Compound, Symmetry, Case, Theory, Remark, Result, measured
GdZnIn, P63/mmc, "(10-10) surface, ending in ZnIn over 2 Gd", DFT-r2SCAN, -, moment within spheres of topmost atoms (Gd) 7.34 μB, -
orthorhombic InBa₂SbSe₅, #36, -, HSE06 + SOC, -, undoped Seebeck coefficient with scattering by density of states (900 K) -571 μV/K, -
monoclinic C₃H₈CuN₂O₄, #14, -, r2SCAN+rVV10, -, volume 8.4 Å³ per atom, "volume 8.81 Å³/atom (100 K, diffraction)"
tetragonal AgYSr, #107, -, DFT-r2SCAN, -, formation energy -0.11 eV per atom, -
Sr₂AsI, -, "(112̄0) slab, film thickness ~9 Å, plane indexed on the ordered lattice, Sb replacing the outermost As atoms", HSEsol, -, electron affinity 2.47 eV, -
monoclinic Na₂CN₂, #12, -, DFT-r2SCAN, without LO-TO splitting, highest zone-center phonon frequency 2052 cm⁻¹, -
HgP2, P63/mmc, at 2 GPa, HSE06+D3(BJ), -, lowest optical phonon at the zone centre (negative if imaginary) 19.02 cm⁻¹, -
rhombohedral ordered MgTe₀.₂₅Se₀.₇₅, #160, -, r2SCAN and r2SCAN+rVV10, signs depend on the cell's orientation, Pockels coefficient (r13) 0.35 pm/V; Pockels coefficient (r22) -0.27 pm/V; Pockels coefficient (r51) 0.23 pm/V, -
Fm3̄m PbS(110)/Pca2₁ HfO₂(110) interface, -, -, r2SCAN+rVV10 with HSE06 band edges, -, valence offset (film less substrate) 2.90 eV, -
trigonal RhSrRbF₆, #149, -, DFT-HSE06, -, volume 17.5 Å³ per atom, -
monoclinic AgTeO₃, #11, -, r2SCAN + SOC, -, undoped conductivity over relaxation time (900 K) 0.00036 ×10¹⁸ per Ω m s, -
P4̄m2 AlGaAs₂(001) [zincblende (100)]/Fm3̄m BaO(100) interface, -, -, r2SCAN+rVV10 with HSE06 band edges, -, valence offset (film less substrate) 2.12 eV; conduction offset (film less substrate) 0.640 eV, -
orthorhombic CrTiHf₂N₄, #74, Imma atomic arrangement with 62% mixed pairs, MACE-MPA-0 (machine-learned potential), -, transverse speed of sound in a polycrystal 3.202 km/s; elastic Debye temperature 486.0 K, -
monoclinic CSi₃, #8, -, PET-OMAD-S (machine-learned potential), -, highest zone-centre vibration of the computed cell 742.5 cm⁻¹, -
tetragonal V₈N, #136, -, DFT-r2SCAN, -, field gradient Vzz (N) -1.88 ×10²¹ V/m²; field gradient's asymmetry (N) 0.24; quadrupole coupling size (N) 0.930 MHz; highest NQR line (N) 0.754 MHz, -
trigonal VTiHfN₃, #156, +0.8% equibiaxial strain in (0001), PET-OMat-S (machine-learned potential), -, lowest optical phonon at the zone centre (negative if imaginary) 119.2 cm⁻¹, -
monoclinic C₈H₁₀N₈O₂, #14, -, DFT-HSE06, -, computed least direct gap 3.87 eV; computed band gap with spin-orbit coupling 3.87 eV, -
triclinic SnCoF₄, #2, -, r2SCAN+U, without LO-TO splitting, highest zone-center phonon frequency 482 cm⁻¹, -
tetragonal V₄KO₈, #87, -, DFT-r2SCAN, -, largest atomic moment 0.99 μB; magnetisation 0.41 T; size of the spin polarisation at Fermi level 100 %; lead of parallel spins over the best other order 16 meV per magnetic atom, -
orthorhombic ZnHf₃O, #63, -, DFT-r2SCAN, -, bulk modulus 161 GPa, -
hexagonal Rh₂Zr, #194, -, DFT-HSE06, -, formation energy -0.96 eV per atom, -
tetragonal AlInMgS₄, #82, -, DFT-r2SCAN, -, largest Pockels coefficient 2.77 pm/V; largest n3r 26.3 pm/V; largest n3r over the permittivity along the field 3.54 pm/V, -
orthorhombic RhNiFe₆, #65, -, DFT-r2SCAN, -, interband ε2 (0.5 eV) 44; interband ε2 (0.75 eV) 57; interband ε2 (1 eV) 31; interband ε2 (1.25 eV) 28; interband ε2 (1.5 eV) 22; interband ε2 (2 eV) 20, -
tetragonal Zn₂Rh₂CaB, #123, -, DFT-r2SCAN, -, "electrons per atom (filled shells, Rh 4d) 8.5; band centre from the Fermi level (filled shells, Rh 4d) -3.10 eV; electrons per atom (filled shells, Zn 3d) 10; band centre from the Fermi level (filled shells, Zn 3d) -7.34 eV; electrons per atom (filled shells, B 2p) 2.5; band centre from the Fermi level (filled shells, B 2p) -4.01 eV", -